DFT results

Within r²SCAN, the (010) face of O4 Sn1 Ti1 (Cm) (O termination above TiSnO2, from the bulk band edges) is found to have a surface electron affinity of 5.5 eV.
The (100) face of O7 Sc2 V2 (P-1) (O termination above O and Sc, from the bulk band edges) was studied in r²SCAN+U, where its surface electron affinity equals 3.6 eV.
SrCuZnGaS4 (I-4) was studied in r²SCAN, where its calculated VBM–CBM gap equals 1.2 eV.
Within r²SCAN, La3Ru2Sn2 (Immm) is found to have a small-sphere absorption in water over the 400–700 nm range of 15 μm²/μm³ and a small-sphere absorption in water over the 700–1350 nm range of 6.3 μm²/μm³.
Cu3 Fe4 O12 Pr1 (Im-3) was studied in r²SCAN+U and HSE06, where its strongest IR peak position equals 479 cm^-1, its integrated molar absorption coefficient of the strongest IR band equals 11247 km/mol, its infrared intensity sum equals 19344 km/mol and its highest LO frequency of the IR-active modes equals 645 cm^-1.
Within r²SCAN+U, CsGaUI6 (P-31c) is found to have a m(I) of 0.00 μ_B.
A neutral In-site vacancy in Ba3 Cl1 In1 S4 (I4/mcm) (36-atom host supercell) was studied in GGA-PBEsol (remark: doubtful), where its calculated largest eigenvalue gap in the neighborhood of the Fermi level equals 1.379 eV.
Within r²SCAN, Al1 Cu4 (P213) (remark: without LO-TO splitting) is found to have a top zone-centre optical mode of 374 cm^-1.
Br2 F4 Rb2 Sn1 (I4/mmm) was studied in HSE, where its calculated lowest direct bandgap equals 4.93 eV, its calculated Eg^SOC equals 4.79 eV and its calculated Eg^dir (with SOC) equals 4.79 eV.
Au2 Mn1 Rh5 (I4/mmm) was studied in GGA-PBEsol (remark: not the ground state), where its density ρ equals 14.12 g/cm³, its mean nearest-neighbour (NN) spacing equals 2.630 angstrom, its lattice constant a equals 3.835 angstrom, its length of lattice vector c equals 15.40 angstrom and its Au-site bond length averaged over the 12 nearest neighbours equals 2.795 angstrom.
Co1 Cu1 O4 Pd1 (Imma) was studied in r²SCAN+U, where its volume equals 10 Å3/atom.
Within HSE, Cl8 Cs1 La1 Zn2 (R-3) is found to have a calculated VBM–CBM gap of 5.3 eV.
Mg2 Pd2 Si1 (C2/c) was studied in r²SCAN, where its Pd 4d PDOS at EF (states/eV/Pd atom) equals 0.17 and its Si 3p PDOS at EF (states/eV/Si atom) equals 0.55.
Ba1 Cu1 Se4 Sn2 (Cmcm) was studied in HSE, where its calculated Eg^SOC equals 0.00 eV.
Within r²SCAN+rVV10, C8H10Br3NO8Pb (P-1) is found to have a mean Bader atomic volume of nitrogen of 15.3 Å³, a mean Bader atomic volume of hydrogen of 2.2 Å³, a mean Bader atomic volume of lead of 23.4 Å³, a mean Bader atomic volume of carbon of 7.9 Å³, a mean Bader atomic volume of oxygen of 16.7 Å³ and a mean Bader atomic volume of bromine of 32.3 Å³.
Li1 Mg1 O4 P1 (R3) was studied in r²SCAN, where its volume equals 12 Å3/atom. When Li1 Mg1 O4 P1 (Pnma) is measured, the volume is 10.05 Å³/atom (diffraction).
Within HSE, Ac1 Rb1 S2 (R-3m) is found to have a calculated VBM–CBM gap of 3.8 eV.
A Te-site vacancy in Cd1 Cs1 Ho1 Te3 (Cmcm) (8f (0, 0.38, 0.54), growth conditions giving the lowest defect formation energy) was studied in r²SCAN+rVV10 with HSE06 band edges (remark: further charges may be stable), where its formation energy at the VBM for charge state +2 equals 0.35 eV, its formation energy at the VBM for charge state +1 equals 0.87 eV and its formation energy at the VBM for charge state 0 equals 1.42 eV.
Within HSE, the (01-1) face of Ba2 O10 P2 U1 (P-1) (O termination above 2 O, from the bulk band edges) is found to have a surface electron affinity of 3.5 eV.
F6 Mg1 Na2 Pb1 (R3) was studied in r²SCAN, where its volume equals 14 Å3/atom.
As2 S2 Se1 (P21/c) was studied in r²SCAN + SOC (remark: The undoped crystal's own electrons and holes change the coefficient by 10 μV/K or more up to 10¹⁸ per cm³ at 900 K, and the second set's often at heavier doping and lower temperature too. Those values hang on the gap, and on giving electrons and holes the same relaxation time. r2SCAN usually makes a gap too narrow. HSE06 gives these bands a gap of 1.80 eV), where its undoped electrical conductivity over relaxation time at 600 K equals 2.8e-05 ×10¹⁸ per Ω m s and its undoped electrical conductivity over relaxation time at 900 K equals 0.0031 ×10¹⁸ per Ω m s.
Within r²SCAN, the (0001) face of B2 Co3 Y1 (P6/mmm) (a half-occupied layer of Co termination above YB2) is found to have a surface energy σ of 2.5 J/m^2.
Within LDA+SOC, H4 Pt1 Sr2 (I4/mmm) (-1% (001) biaxial strain) is found to have a volume of 13 Å3/atom.
Ba2 H7 O7 Tl1 (C2/c) was studied in r²SCAN, where its stiffness coefficient c44 equals 12.9 GPa, its stiffness coefficient c55 equals 25.2 GPa, its stiffness coefficient c66 equals 17.2 GPa, its stiffness coefficient c15 equals 1.7 GPa, its stiffness coefficient c25 equals -6.4 GPa and its stiffness coefficient c35 equals 4.4 GPa.